DFT results

At the HSE level, CsAs2Cl7 (space group Pnma) shows a computed smallest direct band-gap energy Eg,dir of 3.98 eV and a computed energy gap including spin-orbit interaction of 3.96 eV.
At the r²SCAN level, Tl3B3Se10 (space group P-1) shows a computed smallest direct band-gap energy Eg,dir of 1.67 eV and a computed energy gap including spin-orbit interaction of 1.54 eV.
According to HSE, Bi2SeS2 (space group Pnma) has a computed smallest direct band-gap energy Eg,dir of 1.87 eV and a computed energy gap including spin-orbit interaction of 1.32 eV.
At the HSE level, CsEuP4O12 (space group P21/c) shows a computed smallest direct band-gap energy Eg,dir of 3.66 eV.
According to r²SCAN, Cu2CoSiS4 (space group Pmn21) has a computed smallest direct band-gap energy Eg,dir of 0.88 eV.
According to HSE, Lu(CO3)(OH) (space group P212121) has a computed smallest direct band-gap energy Eg,dir of 7.31 eV and a computed energy gap including spin-orbit interaction of 7.23 eV.
At the r²SCAN level, Y3GaS6 (space group Cmc21) shows a computed smallest direct band-gap energy Eg,dir of 2.52 eV. In experiments on it, the band gap is 2.88 eV (powder, optical absorption edge).
At the HSE level, BaCa2WN4 (space group Pbca) shows a computed smallest direct band-gap energy Eg,dir of 3.66 eV, a computed energy gap including spin-orbit interaction of 3.64 eV and a computed lowest direct bandgap including spin-orbit interaction of 3.65 eV.